{"formula": "cubic InTlRb2F6", "sg": "Fm-3m", "xc": "r2SCAN", "formation energy [eV/atom]": -2.72}
{"formula": "L12 Pt3Tm", "case": "single point on the r2SCAN geometry", "xc": "RPA", "formation energy [eV/atom]": -1.10, "experimental value": "formation enthalpy -364 kJ/mol (by direct synthesis calorimetry)"}
{"formula": "orthorhombic Bi2GeS5", "sg": "Cmc2_1", "xc": "r²SCAN+rVV10", "formation energy [eV/atom]": -0.29}
{"formula": "orthorhombic Sc4Te3", "sg": "Cmmm", "xc": "r2SCAN", "formation energy [eV/atom]": -0.95}
{"formula": "tetragonal trimagnesium diarsenide", "sg": "I4_1/acd", "xc": "r²SCAN+rVV10", "formation energy [eV/atom]": -0.76, "experimental value": "Mg3As2 (cubic, Ia-3): formation enthalpy -421 kJ/mol, or -0.873 eV/atom"}
{"formula": "rhombohedral InAuSe2", "sg": "R-3m", "xc": "vdW-DF2", "formation energy [eV/atom]": -0.32}
{"formula": "Sn2PtS4Se2", "sg": "P3m1", "xc": "r²SCAN+rVV10", "formation energy [eV/atom]": -0.52}
{"formula": "tetragonal IrVTi2", "sg": "P4/mmm", "xc": "r2SCAN", "formation energy [eV/atom]": -0.63}
{"formula": "tetragonal AlRh3La2Si4", "sg": "P-4m2", "xc": "r2SCAN", "formation energy [eV/atom]": -0.96}
{"formula": "rhombohedral V2Se3SH2", "sg": "R3m", "xc": "r²SCAN+D3(BJ)", "formation energy [eV/atom]": -0.65}
{"formula": "orthorhombic Pd5Mg2Si", "sg": "Pbam", "xc": "r2SCAN", "formation energy [eV/atom]": -0.72}
{"formula": "tetragonal AlFeMnMo", "sg": "P4mm", "xc": "HSE06", "remark": "doubtful: it includes the strain energy of another functional's geometry", "formation energy [eV/atom]": 0.52}
{"formula": "monoclinic In2AlSe2P2", "sg": "C2/m", "xc": "PBEsol", "formation energy [eV/atom]": -0.20}
{"formula": "rhombohedral TiHfBiAgO6", "sg": "R3", "xc": "r2SCAN", "formation energy [eV/atom]": -2.43}
{"formula": "monoclinic Zn4PbS2Te3", "sg": "Cm", "xc": "PBEsol", "formation energy [eV/atom]": -0.43}
{"formula": "tetragonal Zn4Ni5Mg", "sg": "P4/mmm", "xc": "r2SCAN", "formation energy [eV/atom]": -0.22}